Simulation summary

Calculations on orthorhombic KCuThSeS2(010) (No. 63) with r2SCAN meta-GGA yield an E_surf of 0.3 J m-2.
With r2SCAN+D3(BJ), we obtain for TaNbW4 (P-3m1) a D(E) averaged from about 0.2 eV below to about 0.2 eV above EF of 0.417 states/eV per atom.
With r2SCAN meta-GGA, we obtain for rhombohedral Sc2CoZn3 (No. 166) a d ln M/d ln V of 1.65 and an inverse volume compressibility of 99.7 GPa.
With r2SCAN+SOC, we obtain for monoclinic CeAg3F7 (No. 8) a valence-band spin splitting of 33 meV and a spin splitting of the conduction band of 4 meV.
Calculations on tetragonal ordered PbS0.8Se0.2 (No. 139) with TM yield a theoretical bandgap energy of 0.4 eV.
Calculations on Zr2PtAl2 (P4/mbm) with r2SCAN meta-GGA yield a zirconium 4d occupation number per atom of 3.1, an occupied Zr 4d band centre relative to EF of -1.77 eV, a platinum 5d occupation number per atom of 8.9, an occupied Pt 5d band centre relative to EF of -3.68 eV, an aluminum 3p occupation number per atom of 2.3 and an occupied Al 3p band centre relative to EF of -2.75 eV.
Calculations on chalcopyrite CuBSe2 with r2SCAN meta-GGA (remark: without LO-TO splitting) yield a top zone-centre optical mode of 579 cm⁻¹.
Measurements on Co2MnGa (L2_1 full Heusler, Fm-3m) find a band gap of 0 eV (metallic, no gap). Calculations on Heusler Co2MnGa (No. 225) (u: 3.0, double counting: fixed, bands: r2scan, kelvin: 600) with r2SCAN+DMFT at 600 K with U = 3 eV and a fixed double counting, paramagnetic yield a PM-state E_gap (DMFT) of 0.0 eV and a highest DMFT-calculated instantaneous local moment along the quantization axis of 3.32 μB.
With r2SCAN meta-GGA, we obtain for orthorhombic Gd2SnS5 (No. 55) (at 300 kelvin) a third-order anharmonic force in classically sampled thermal configurations as a percent of the harmonic force of 17, a percent of heat-carrying phonon scattering due to four-phonon processes of 5 and a coherence contribution to lattice thermal conductivity in percent of 6.
With r2SCAN meta-GGA, we obtain for tetragonal LaScGa6 (No. 123) an average La Bader charge of 1.21 e, an average Sc Bader charge of 1.42 e and an average Ga Bader charge of -0.44 e.
With HSE06+BSE, we obtain for monoclinic GaVO4 (No. 13) a binding energy of the lowest zero-momentum exciton of 0.334 eV and a lowest optically allowed excitonic transition energy of 2.481 eV.
Calculations on Ti6Co5 (Cmmm) with r2SCAN meta-GGA yield an average Ti Bader charge of 1.26 e and an average Co Bader charge of -1.51 e.
With r2SCAN+U, we obtain for Cr2O3F (Imma) a σ_abs/V for a small spherical nanoparticle in water at λ = 400–700 nm of 5.7 μm²/μm³ and a σ_abs/V for a small spherical nanoparticle in water at λ = 700–1350 nm of 11 μm²/μm³.
Calculations on a random alloy of Sr1.5Ca0.5SiO4 (P21/c) with r2SCAN meta-GGA yield a ΔEf of -3.3 eV per atom.
Calculations on tetragonal La2Rh4AlSi3 (No. 115) with r2SCAN meta-GGA yield a magnitude of e²qQ/h at the Al site of 2.63 MHz and a highest nuclear quadrupole resonance frequency of aluminum of 0.789 MHz.
Calculations on an Ag_i center in amorphous O-Nb (28.6 at.% Nb, balance O) (site-to-site average) with HSE06 hybrid DFT (remark: this method missed its lab check; a learned potential made the glass; only 1 of 6 sites gave a value) yield a vertical charge transition level above the VBM, charge +3 to +2 of 2.20 eV and an unrelaxed charge transition level, energy below E_CBM, +3 → +2 in the +3 geometry of 2.03 eV.
Calculations on Mg2ZnInGa (P21/m) with r2SCAN meta-GGA yield a NN Zn–Ga separation of 2.56 Å, a NN Zn–In separation of 2.72 Å and a NN Mg–Zn separation of 2.82 Å.
Experimentally, Cs2CdSn3Se8 (P212121) has a = 7.934, b = 12.734, c = 18.539 Å (293 K, diffraction, on the paper's own axes). Calculations on orthorhombic Cs2CdSn3Se8 (No. 19) with r2SCAN0 yield a unit-cell parameter a of 8.028 Å, a lattice parameter b of 13.186 Å and a lattice constant c of 18.660 Å.
Calculations on monoclinic MgCrF5 (No. 15) with r2SCAN+U and HSE06 yield a static k value of 11.
Calculations on a Lu_Y center in tetragonal YB4 (No. 127) (1/8 substitution) with r2SCAN meta-GGA yield a unit-cell parameter a of 7.092 Å, a lattice constant c of 4.011 Å, an avg. dopant–NN distance (18 neighbors) of 2.806 Å and a volume change per atom of -0.471 %.
Calculations on tetragonal In2GaTe2S (No. 99) (at 4 GPa) with TM yield a D(E) averaged from about 0.2 eV below to about 0.2 eV above EF of 0.400 states/eV per atom.
With PBEsol+DMFT at 600 K with a fixed double counting, we obtain for tetragonal Mn7GaN2 (No. 123) a magnetic-ion share of the DMFT DOS at the gap edge where that share is smaller (0 if gapless or if a wide band sets the gap) of 0.00 % and a site-averaged persistent magnetic moment μ_Mn in DMFT of 3.09 μB.
With r2SCAN meta-GGA, we obtain for orthorhombic Ti3Ir2CuGa2Al (No. 38) a bulk modulus B0 of 179 GPa.
Calculations on tetragonal ZnMnGa4Se8 (No. 81) with r2SCAN+rVV10 yield a Neel temperature of 17 K, a T_ord (mean field) of 28 K, a Weiss temperature of -37 K and a spin-wave bandwidth of 3.4 meV.
Calculations on rhombohedral BaCaAuGa (No. 160) (constrained to the BaCaIrGa lattice) with WC yield a D(E) averaged from about 0.2 eV below to about 0.2 eV above EF of 0.844 states/eV per atom.
Calculations on tetragonal CsLaFe4P4 (No. 123) with r2SCAN meta-GGA yield a ΔEf of -0.7 eV per atom.
Calculations on stannite-type Cu2CdSnTe4 (uniaxial strain ε = +1% along [110]) with r2SCAN meta-GGA yield a cell volume per atom of 30 A^3/atom.
With r2SCAN+rVV10, we obtain for triclinic C7H5NO4 (No. 2) a mh at 22° to [100] of 1.9 m_e, a hole effective mass mh* at 5° to the [10−1] axis of 3.8 m_e and a hole effective mass at 9° from the normal to the ac plane of 20 m_e.
With HSE06 hybrid DFT, we obtain for triclinic KPbPtBr6 (No. 1) a maximum magnitude of the atomic-sphere moment μ(Pt) of 0.51 μB and a maximum magnitude of the atomic-sphere moment μ(Br) of 0.16 μB.
With DFT (PBEsol), we obtain for hexagonal Mo2In2C (No. 194) ((0001)-plane biaxial strain: +2%, cell clamped out of plane) a D(E) averaged from about 0.2 eV below to about 0.2 eV above EF of 0.571 states/eV per atom, an E_strain of 12.80 meV atom⁻¹ and a mean in-plane stress (negative in compression) of 6.088 GPa.
Calculations on conduction electrons in rhombohedral MgTe (No. 160) with r2SCAN+SOC yield a Seebeck coefficient S at T = 600 K and doping concentration 1e+18 cm⁻³ of -408 μV/K, a Seebeck coefficient S at T = 600 K and doping concentration 1e+19 cm⁻³ of -231 μV/K, a Seebeck coefficient S at T = 600 K and doping concentration 1e+20 cm⁻³ of -153 μV/K and a Seebeck coefficient S at T = 600 K and doping concentration 1e+21 cm⁻³ of -86 μV/K.
With HSE06 hybrid DFT, we obtain for tetragonal Rb4Cu3Cl10 (No. 139) a maximum magnitude of the atomic-sphere moment μ(Cu) of 0.70 μB.